{"compound": "NaTlO2", "space_group": "R-3m", "method": "HSE06", "calculated band gap [eV]": 1.84}
{"compound": "In4Te3", "space_group": "Pnnm", "system": "on the r2SCAN+rVV10 structure", "method": "HISS", "calculated band gap [eV]": 0.61, "experiment": "band gap 0.48 eV"}